DFT results

InPSe₂S₂ (space group P1, #1), 300 K; r2SCAN+rVV10; median free path (heat carriers) 45 nm; median speed (heat carriers) 1.9 km/s; median lifetime (heat carriers) 23 ps
Ti3NiGa2 (space group P4/mmm); DFT (r2SCAN); interband ε2 (3 eV) 15; interband ε2 (5 eV) 12
CaNbO₃ (space group P1̄, #2); DFT (r2SCAN); elastic constant (C24) 0.1 GPa; elastic constant (C25) 7.7 GPa; elastic constant (C26) 2.4 GPa; elastic constant (C34) -6.0 GPa; elastic constant (C35) -21.1 GPa; elastic constant (C36) -2.2 GPa
YPtSi₃ (space group I4mm, #107); DFT (r2SCAN); mean Bader basin volume (Y) 15.2 Å³; mean Bader basin volume (Pt) 25.9 Å³; mean Bader basin volume (Si) 15.1 Å³
Pd₅Pt₄Zn (space group Pmmm, #47); DFT (r2SCAN); magnetisation 0.084 T; spin polarisation at Fermi level -13 %
Pd₂C (space group I4/mcm, #140); DFT-PBEsol; density of states within about 0.2 eV of the Fermi level 0.534 states/eV per atom
Li2MgSiS4 (space group Pmn21); DFT (r2SCAN); electron mass (along a) 0.42 m_e; electron mass (along b) 0.54 m_e; electron mass (along c) 2.7 m_e
D024 TiPt₃ (space group P6₃/mmc, #194), substitutional Ge impurity at the Ti site (Ge_Ti) (site 2 of 2), 1-in-12 replacement; DFT (r2SCAN); density of states within about 0.4 eV of the Fermi level 0.489 states/eV per atom
Ti₄NbVSi₄ (space group P4/m, #83); optB88-vdW; energy of formation -0.66 eV per atom
ZrRuAl (space group Cmcm); DFT (r2SCAN); elastic constant (C11) 264 GPa; elastic constant (C12) 148 GPa; elastic constant (C13) 110 GPa; elastic constant (C22) 231 GPa; elastic constant (C23) 93.8 GPa; elastic constant (C33) 276 GPa
TbRh₂Si₂ (space group I4/mmm, #139); DFT (r2SCAN); field gradient Vzz (Rh) -1.57 ×10²¹ V/m²; field gradient's asymmetry (Rh) 0.00; field gradient Vzz (Si) 0.84 ×10²¹ V/m²; field gradient's asymmetry (Si) 0.00
2H-molybdenum(IV) sulfide; r2SCAN+rVV10; density 4.90 g/cm³; energy above competing phases -258 meV/atom; cohesive energy 5.04 eV/atom [expt.: density 4.92 g/cm³ (molybdenite), cohesive energy 5.13 eV per atom (heats of formation)]
covellite cupric sulfide (space group P6₃/mmc, #194); MS2; energy of formation -0.11 eV per atom [expt.: formation enthalpy -53 kJ/mol (hexagonal)]
AcTaO₄ (space group I4₁/a, #88); hybrid DFT (HSE06); computed band gap 6.57 eV
ScAg₂In₄ (space group P4/mmm, #123); DFT (r2SCAN); states at the Fermi level 0.34 per eV per atom
film of ZnGeP₂(100) on cubic ZnS(100), lattice match 2; r2SCAN+rVV10 with dielectric-dependent hybrid r2SCAN band edges (remark: not checked against measurements); valence offset (film less substrate) 1.08 eV; conduction offset (film less substrate) -1.00 eV
InCrTe₄ (space group C2/m, #12); r2SCAN+rVV10; net moment 0.00 μB per atom
AuInTe2 (space group I-42m); r2SCAN+rVV10; computed least direct gap 1.47 eV; computed band gap with spin-orbit coupling 1.33 eV
titanium orthosilicate (space group F4̄3m, #216); mBEEF; mean electron mass 3.48 electron masses
NaAlSi (space group P4/nmm), holes; r2SCAN+SOC (remark: The undoped crystal's own electrons and holes change the coefficient by 10 μV/K or more up to 10²¹ per cm³ at 300 K, up to 10²¹ at 600 K and up to 10²¹ at 900 K, and the second set's often at heavier doping and lower temperature too. Those values hang on the overlap, and on giving electrons and holes the same relaxation time. r2SCAN can close a real gap. HSE06 gives these bands no gap); highest power factor over relaxation time (300 K) 14 ×10¹⁰ W/(m K² s); highest power factor over relaxation time (600 K) 30 ×10¹⁰ W/(m K² s); highest power factor over relaxation time (900 K) 43 ×10¹⁰ W/(m K² s)
Cs2TlLuF6 (space group Fm-3m); DFT (r2SCAN); mean electron mass 0.88 electron masses
AgIn₅S₈ (space group F4̄3m, #216), temperature: 300; DFT (r2SCAN); lattice thermal conductivity along c at 300 K by the Boltzmann equation in r2SCAN 2.29 W/(m K) [expt.: AgIn5S8 (alloy, Fd-3m): thermal conductivity 2.6 W/(m K) (300 K, absolute steady-state method)]
W6Fe7 (space group R-3m); DFT (r2SCAN); bulk modulus 219 GPa
Ni2SnSb (space group P-6m2), (11-20) surface, 5.9 Å film; hybrid DFT (HSE06); density of states within about 0.2 eV of the Fermi level 0.336 states/eV per atom
Ti₃Ni₄P₄ (space group Pm, #6), (100) surface plane, outermost layer Ti, subsurface Ni and 2 P; DFT (r2SCAN); work function 2.87 eV
K3Y3MnS8 (space group R-3m); r2SCAN+rVV10; electron density of states mass 1.3 m_e; effective density of conduction states at 300 K 3.9e+19 per cm³; distance to the next conduction band of its spin 0.23 eV; hole mass 1.0 m_e; hole density of states mass 2.1 m_e; effective density of valence states at 300 K 7.9e+19 per cm³
Zr(101̄0) contact to MnTe(101̄2); r2SCAN+rVV10 with HSE06 band edges (remark: this method failed a lab check: a barrier's change between two metals on one substrate); electron barrier 0.51 eV; hole barrier 0.55 eV
yttrium oxyiodide (space group R3̄m, #166), +2.4% biaxial strain in (0001), no Poisson relaxation; r2SCAN+D3(BJ); mean distance to the nearest neighbour 2.524 Å; shortest distance from I to its first shell of neighbours 3.147 Å; longest distance from I to its first shell of neighbours 3.147 Å
RuAl(110) in contact with La₂SiO₅(100); r2SCAN+rVV10; spacing 2.26 Å
AuScS₂ (space group C2/c, #15); DFT (r2SCAN); mean electron mass 0.50 electron masses
FeInTeO₆ (space group P4₂nm, #102); r2SCAN+U; energy of formation -1.57 eV per atom
MnSnO3 (space group R3c); r2SCAN+U; rms displacement along one axis at 298 K (Mn) 0.077 Å; rms displacement along one axis at 298 K (Sn) 0.056 Å; rms displacement along one axis at 298 K (O) 0.077 Å